DFT results

IrGa intermetallic (P213)
functional: r²SCAN
E_form: -0.42 eV atom⁻¹
lab value: IrGa (Pm-3m): formation enthalpy = -86.6 kJ/mol (by direct synthesis calorimetry)

Pr4NS3Cl3 (P63mc)
functional: r²SCAN
E_form: -2.41 eV atom⁻¹

MgAg2 (Immm), no spin
functional: r²SCAN
E_form: -0.14 eV atom⁻¹

C18H12Cl2MnN6 (P-1)
functional: r²SCAN+rVV10
E_form: -0.09 eV atom⁻¹